Calculated properties

- GaBAs2 in No. 115, biaxially strained by -2% in the (001) plane: PBEsol lowest optical-branch frequency at the BZ center (negative for an imaginary mode) 102.3 cm-1
- In2GaBAlSb5 in No. 5: r2SCAN volumetric mass density 5.434 g/cm3, ⟨dNN⟩ 2.536 Å, length of lattice vector a 6.131 Å, b-axis lattice constant 30.81 Å, lattice constant c 6.122 Å, cell angle beta (conventional cell) 90.01 deg
- YGaN2 (yttrium gallium nitride) in No. 156: HSEsol calculated bandgap 2.25 eV
- Rb3TmU3O12 in R-3m: r2SCAN volumetric mass density 7.12 g/cm3, decomposition energy (negative if stable) 52 meV atom⁻¹
- KSn2SbTe4 in No. 12: r2SCAN, of the electrons alone optical birefringence 1.053, n 4.611
- Zn2SbBF4 in P212121: r2SCAN+rVV10 formation energy from the elements -2.02 eV per atom
- CaAlTeBr3 in P3m1: r2SCAN+D3 volumetric mass density 3.68 g/cm3, decomposition energy (negative if stable) 1 meV atom⁻¹
- PbBi2O4 in Cmc21: HSE06 calculated bandgap 2.66 eV
- Ba3Y4O9 in R3: r2SCAN volume per atom 17.0 Å3/atom
- Tm(OH)3 in No. 33: optB86b-vdW volume per atom 9.7 Å3/atom
- NaLi4H5 in I4/m: PBEsol calculated bandgap 3.13 eV
- V2FeBe3 intermetallic in No. 194: r2SCAN volumetric mass density 4.91 g/cm3, cohesive energy (E_coh) 4.38 eV per atom, density of states at the Fermi energy 0.39 per eV per atom
- orthorhombic LaInO3: DD-r2SCANH with spin-orbit coupling energy by which the lowest direct gap exceeds the band gap with the DD-r2SCANH functional 0.00 eV
- HfSi3C4 in No. 156: PBEsol hole effective mass mh* harmonically averaged over directions 0.370 m₀
- (HClO)2(Cl2) in No. 14: r2SCAN+D4 volumetric mass density 1.82 g/cm3
- rock-salt ScBi in Fm-3m: PBEsol Voigt-Reuss-Hill Poisson ratio ν_VRH 0.285, polycrystalline P-wave velocity 3.654 km/s, polycrystalline shear wave velocity 2.002 km/s, elastic Debye temperature θD 223.7 K
- BaCo2O4 (barium cobalt oxide) in No. 64: r2SCAN+U maximum local magnetic moment 2.72 μ_B, saturation magnetization 0.00 T, lowest energy among non-FM spin configurations, referenced to FM -221 meV per magnetic atom
- TiMo3 intermetallic in No. 65: PET-OMat-S (machine-learned potential) lowest optical-branch frequency at the BZ center (negative for an imaginary mode) 101.2 cm-1
- Li2AlZn in F-43m, 1 + 1 superlattice: PBEsol electron-phonon resistivity at 300 K 6.0 micro-ohm cm
- alpha-GeTe in No. 160, biaxially strained by +0.8% in the (0001) plane: SCAN calculated smallest direct gap 0.498 eV
- Cs3NaPb4 intermetallic in No. 63: PBE volumetric mass density 5.54 g/cm3, decomposition energy (negative if stable) -18 meV atom⁻¹, cohesive energy (E_coh) 2.13 eV per atom
- Tl10SeI8 in P31m: PBE volume per atom 44.5 Å3/atom
- Cu2RhAg intermetallic in No. 156: PET-OMat-S (machine-learned potential) volume per atom 14.0 Å3/atom
- cubic PbF2: r2SCAN+rVV10 lowest optical-branch frequency at the BZ center (negative for an imaginary mode) 121.7 cm-1
- InGaN2 (indium gallium nitride) in No. 160, +3.6% strain along [0001], no Poisson relaxation: GFN1-xTB (tight binding) strain energy 8.844 meV atom⁻¹, uniaxial stress (tension positive) 5.189 GPa
- SrSnGeSe4 in Ama2: r2SCAN+rVV10 volumetric mass density 5.07 g/cm3, decomposition energy (negative if stable) 16 meV atom⁻¹, cohesive energy (E_coh) 3.85 eV per atom
- LiBO2 in No. 39: r2SCAN+rVV10 volume per atom 9.1 Å3/atom; vs experiment: LiBO2 (P21/c): volume 9.26 Å³/atom (diffraction)
- Mn3Sb2 (manganese antimonide) in No. 137: HSE06 calculated direct gap Eg^dir 1.14 eV
- Föppl-structure LiO: PBE volume per atom 8.3 Å3/atom; vs experiment: volume 8.47 Å³/atom (diffraction)
- Er4Hf3O12 in P-1: r2SCAN high-frequency dielectric constant 4.08, lowest optical phonon frequency at Γ 95 cm-1, maximum zone-center phonon frequency with LO-TO splitting 742 cm-1, mean polar phonon frequency 224 cm-1
- Rb3NiO2(O2)2 in P-1: r2SCAN+U maximum local magnetic moment 0.78 μ_B, saturation magnetization 0.00 T, lowest energy among non-FM spin configurations, referenced to FM -5 meV per magnetic atom
- VSb2 in I4/mcm: MACE-MPA-0 (machine-learned potential) volume per atom 20.3 Å3/atom; vs experiment: volume 20.18 Å³/atom (293 K, diffraction)